DFT results

* HfCuSi in No. 62: r2SCAN reflectance (450 nm) 45 %, reflectance (550 nm) 50 %, reflectance (633 nm) 48 %, reflectance (650 nm) 48 %
* Y10Ga3Bi3 in P-62m: r2SCAN (remark: metallic, and in good metals electrons carry most of the heat) bulk over shear modulus 1.48, longitudinal sound speed 4.32 km/s, transverse sound speed 2.57 km/s, mean sound speed 2.85 km/s, Debye temperature 280 K, minimum lattice thermal conductivity 0.57 W/(m K)
* BaAl2Si3O4N4 in No. 36, n-type carriers: HSE06 with spin–orbit coupling Seebeck coefficient at 900 K (doping 1e+18 per cm³) -565 μV/K, Seebeck coefficient at 900 K (doping 1e+19 per cm³) -368 μV/K, Seebeck coefficient at 900 K (doping 1e+20 per cm³) -182 μV/K, Seebeck coefficient at 900 K (doping 1e+21 per cm³) -51 μV/K
* NaCaSiO3(OH) in P21, electrons: HSE06 with spin–orbit coupling Seebeck coefficient at 600 K (doping 1e+18 per cm³) -485 μV/K, Seebeck coefficient at 600 K (doping 1e+19 per cm³) -290 μV/K, Seebeck coefficient at 600 K (doping 1e+20 per cm³) -119 μV/K
* Cu2HgGeSeS3 in No. 8: r2SCAN energy of formation -0.35 eV/atom
* monoclinic germanium phosphide, on the r2SCAN+rVV10 structure: G0W0 from r2SCAN theoretical band gap 1.21 eV; vs experiment: band gap = 0.9 eV
* Ag2MgGeTe4 in I-42m: GW (G0W0 from r2SCAN) quasiparticle weight at valence top 0.71, quasiparticle weight at conduction bottom 0.73
* VNb4N5 in No. 187: mBEEF density of states within about 0.2 eV of the Fermi level 0.118 states/eV per atom